First-principles data

InPrRh (P-62m), spin-paired calculation by PBE => K0 89 GPa
O4Tl2W (I-42d) by PBE => volume per atom 24.8 Å³ per atom
CaF6Si (Fm-3m) by vdW-DF-C09 => polycrystalline shear modulus in the Voigt-Reuss-Hill approximation 27.64 GPa, Young's modulus (Voigt–Reuss–Hill average) 73.21 GPa, elastic stiffness coefficient c11 187.6 GPa, elastic stiffness coefficient c12 10.42 GPa, elastic stiffness coefficient c44 9.19 GPa
beta-Li3Sb, uniaxially strained by -0.5% along [111] by r2SCAN => volume per atom 17.3 Å³ per atom [experimental value: unstrained Li3Sb (Fm-3m): volume 17.64 Å³/atom (diffraction)]
HoTl (Pm-3m) by r2SCAN => formation enthalpy -0.43 eV atom⁻¹
Mg3O14P2Pb3Te (P321) by r2SCAN+rVV10 => calculated density 5.82 g/cc, E_hull (compound itself excluded from the hull) -1 meV per atom, cohesive energy per atom 5.03 eV atom⁻¹ [experimental value: density 5.774 g/cm³ (trigonal, polycrystal, calculated from X-ray cell)]
As4HgLi4Mg3 (P-43m) by PBEsol, at 300 K with vibrations => PBEsol volume at room temperature including vibrational effects 20.01 Å³ per atom
Hf2Au (I4/mmm) by r2SCAN => in-plane ρ0 × λ (⊥ c) 19.21 10⁻¹⁶ Ω m², ρλ product along [001] 31.14 10⁻¹⁶ Ω m²
Ba2NF (R-3m) by HSE06 => computed band-gap energy 1.95 eV
Al2BeTe4 (I-4) by r2SCAN+rVV10 => volume per atom 28.7 Å³ per atom
B4SiV3 (P-6m2) by r2SCAN => calculated density 5.07 g/cc, E_hull (compound itself excluded from the hull) 44 meV per atom, cohesive energy per atom 6.15 eV atom⁻¹, electronic DOS g(EF) 0.34 per eV per atom
wurtzite InN, under 3 GPa pressure by PBEsol => volume per atom 15.2 Å³ per atom [experimental value: InN (P63mc) at ambient pressure: volume 15.39 Å³/atom (diffraction)]
IrSSb (Pmn21) by r2SCAN => formation enthalpy -0.56 eV atom⁻¹
HgI2O6 (P-3) by r2SCAN+rVV10 => highest Γ-point phonon frequency without LO–TO splitting 739 cm-1, phonon frequency ω of the strongest Raman-active mode with 700 < ω < 1400 cm⁻¹ 718 cm-1, Raman scattering efficiency of the strongest peak in the 700–1400 cm⁻¹ range 2607.8 10⁻⁹ per cm and steradian, Raman efficiency summed over all non-longitudinal modes between 700 and 1400 cm⁻¹ 2607.8 10⁻⁹ per cm and steradian, Raman area ratio A_peak/A_total (strongest peak within 700–1400 cm⁻¹ over full spectrum) 36 %
LiHo2Al (Fm-3m) by PET-OMat => isochoric thermal pressure coefficient γV (ML potential, 300 K) 1.63 MPa/K
Sr2Ge2TeO9 (I222) by r2SCAN, of the electrons alone, at long wavelengths => refr. index 1.850, birefringence 0.029